formula  symmetry  functional  vibrational entropy (50 K) [J/(mol K)]  vibrational entropy (100 K) [J/(mol K)]  vibrational entropy (200 K) [J/(mol K)]  vibrational entropy (298 K) [J/(mol K)]  vibrational entropy (600 K) [J/(mol K)]  vibrational entropy (1000 K) [J/(mol K)]  experiment
C14H10Li2O6  P21/c  r2SCAN+rVV10  29  86  205  317  618  918  -
Sr3RuO6  R-3  DFT-r2SCAN  18  63  156  232  388  512  -
Nb3Te4 (niobium telluride)  P63/m  r2SCAN+rVV10  29.4  91.7  189.7  254.8  373.8  462.7  -
monoclinic dysprosium oxide (Dy2O3)  -  DFT-r2SCAN  10.5  33.5  79.5  116.5  194.5  256.0  Dy2O3 (Ia-3): standard entropy = 149.8 J/(mol K) (298.15 K, evaluated compilation)
YPSe3S  P-1  r2SCAN+rVV10  30.6  78.0  152.4  204.0  303.0  378.0  -
Ba2Ni3O8 (barium nickel oxide)  C2/m  r2SCAN+U  20  62  157  243  436  593  -
CaMg3O4 (calcium magnesium oxide)  Cmmm  DFT-r2SCAN  1.6  16.8  72.8  128.0  249.6  347.2  -
Si2Se  Cmcm  r2SCAN+rVV10  8.4  24.9  54.3  77.7  125.1  162.3  -
La2Zn2SbAsO2  P4mm  DFT-r2SCAN  35.2  100.0  202.4  272.8  405.6  506.4  -
CuSn(NH3)2(OH)6  P-1  r2SCAN+rVV10  20  66  169  260  480  682  -
Co(VO)2(PO4)2  P21/c  r2SCAN+U  9  46  142  230  432  606  -
Ta5Ga3 intermetallic  I4/mcm  DFT-r2SCAN  28.0  95.2  204.8  278.4  414.4  515.2  -
C2H8Br3CuNO  P-1  r2SCAN+rVV10  51  120  221  293  448  594  -
Ba3CaIr2O9  P-3m1  DFT-r2SCAN  32  110  253  366  600  784  -
Pb6MoO6(BO3)2  Cmcm  r2SCAN+rVV10  105  242  445  594  903  1153  -
lanthanum selenite (La2(SeO3)3)  Pnma  DFT-r2SCAN  32  105  234  335  545  714  -